Simulation summary

compound, space group, case, functional, remark, calculated bandgap [eV], experiment
hafnium disulphide, R3̄m, -, GW (G0W0@r²SCAN), "doubtful: the step to a band edge, which was taken from another method's bands, may not hold here", 2.2, "HfS2 (phase not stated): band gap 1.96 eV (single crystal, 298 K, indirect, E perpendicular to c, optical transmission)"
chromium tetrafluoride, P2₁/c, -, r²SCAN, -, 0.5, -
K₂ThF₆, Immm, -, r²SCAN, -, 7.5, -
CdNi2AuN, P4/mmm, -, r²SCAN+rVV10, -, 0.0, -
Pb2MgFeO6, R3, -, HSE06, -, 0.5, -
ordered SrSe₀.₂₅S₀.₇₅, C2/m, -, an optimally tuned hybrid with spin-orbit coupling, -, 4.1, -
boron phosphide, Fmm2, -, r²SCANh, -, 0.7, "BP (adamantine, F-43m): band gap 2.0 eV (300 K)"
MgSc₂ZrO, P4/mmm, -, LDA, -, 0.0, -
K3SbBr6, P21/c, -, HSE06, -, 3.8, -
Cs4Na2Li2TeSe3, Fmm2, at 3 GPa, HSE06, -, 3.2, -
BaPb2HgF8, Pmmm, -, HSE06, -, 4.0, -
Mg₂Pd₃In₃, R3̄m, -, r²SCAN, -, 0.0, -
V₂OF₇, Pc, -, HSE06, -, 3.1, -
ScNi₂Si₂, I4/mmm, -, HISS, -, 0.0, -
C₁₅H₁₅FN₄O₄, P1̄, -, r²SCAN+rVV10, -, 3.2, -
tetragonal dichromium boride, -, -, HSE06, -, 0.0, "band gap 0 eV (tetragonal, metallic, no gap)"
CaThF₆, P321, -, r²SCAN+U, -, 5.6, -
barium monoaluminate, C2, -, r²SCAN, -, 4.5, "BaAl2O4 (P63): optical gap 6.5 eV (roughly, at 10 K, by ultraviolet excitation spectroscopy, on a powder)"
manganese orthotellurate, R3̄, -, HSE06, -, 2.5, "band gap 2.6 eV (powder, UV-vis diffuse reflectance)"
ordered Ga₀.₂Al₀.₈N, I4/m, -, HSE06, -, 4.9, -
WVN, C2/m, -, PBEsol+DMFT, -, 0.0, -
CaBi2O4, C2/m, -, HSE06, -, 2.9, -
In₂Bi₂Se₅, P3̄m1, -, HSE06, -, 0.0, -
Ag₂TeI₄, I4/m, "(100)-plane biaxial strain: +1.6%, cell clamped out of plane", SOGGA11-X, -, 4.0, -
C₂N₂Te₃, Pnma, 1 GPa, DD-RSH-CAM, -, 2.7, -
HgIn₂O₄, Fd3̄m, -, HSE06, -, 1.7, -
xenon, Pm3̄n, -, RS-DDH, -, 9.7, "Xe (solid, Fm-3m): band gap 9.27 eV"
HgZn₄SeTe₄, Cm, -, DSH, -, 1.6, -
Rb₃Tl₃PtO₈, R3̄m, -, HSE06, -, 2.1, -
orthorhombic SZO, Pnma, structure relaxed at the r²SCAN level, DD-r²SCANH with spin-orbit coupling, -, 6.3, -
FeRhS4, P21/c, -, HSE06, -, 0.0, -
Ba₂GaNbO₆, Fm3̄m, -, DSH, -, 5.8, -